* Li₂CdGeO₄ (space group Pmn2₁, No. 31): HSE06 hybrid DFT theoretical VBM–CBM gap 4.2 eV
* ZnₓMn₁₋ₓSe (x = 0.5) (space group F4̄3m, No. 216), random-alloy phase: HSE06 hybrid DFT theoretical VBM–CBM gap 2.7 eV
* Si₅Ge₆C (space group P3m1, No. 156), -0.75% uniaxial strain along [0001]: SOGGA11-X (remark: doubtful) theoretical VBM–CBM gap 0.8 eV
* Sr₂Nb₂O₇ (strontium pyroniobate) (space group C2/m, No. 12), on the lattice of Ca2Nb2O7: CAM-B3LYP theoretical VBM–CBM gap 9.0 eV [lab value: unstrained Sr2Nb2O7 (layered perovskite, Cmc21): band gap 4.0 eV]
* KNaAuSb (space group Amm2, No. 38): r²SCAN+rVV10 theoretical VBM–CBM gap 0.7 eV
* LuPd3 (space group Pm-3m): r2SCAN meta-GGA theoretical VBM–CBM gap 0.0 eV [lab value: band gap 0 eV (a metal, no gap)]
* LaSbO₄ (lanthanum orthoantimonate) (space group I4₁/a, No. 88): HSE06 hybrid DFT theoretical VBM–CBM gap 4.6 eV
* CsSmHgTe₃ (space group Cmcm, No. 63): HSE06 hybrid DFT (remark: 4f levels left out) theoretical VBM–CBM gap 1.7 eV
* LuSnO (space group P4/nmm, No. 129): HSE12s theoretical VBM–CBM gap 0.0 eV
* SrFeCoSi₂ (space group I4̄m2, No. 119), +2.25% biaxial strain in the (001) plane, other dimensions held: HISS theoretical VBM–CBM gap 0.0 eV
* Pt₂AuZn₇ (space group P3m1, No. 156), (112̄0) slab, 8.5 Å film: HSE06 hybrid DFT theoretical VBM–CBM gap 0.0 eV
* cubic calcium zirconate: RPBE theoretical VBM–CBM gap 3.3 eV
* Sc₂O₂S (scandium oxysulfide) (space group P6₃/mmc, No. 194): HSE06 hybrid DFT theoretical VBM–CBM gap 3.2 eV
* Sb₅B₂₄O₂N₂₂Br₆F (space group P1, No. 1): HSE06 hybrid DFT theoretical VBM–CBM gap 0.8 eV
* TlAtBr₂ (space group R3̄m, No. 166): HSE06 hybrid DFT theoretical VBM–CBM gap 2.2 eV
* Ga₄AlN₂Sb₃ (space group R3m, No. 160): r2SCAN meta-GGA theoretical VBM–CBM gap 0.0 eV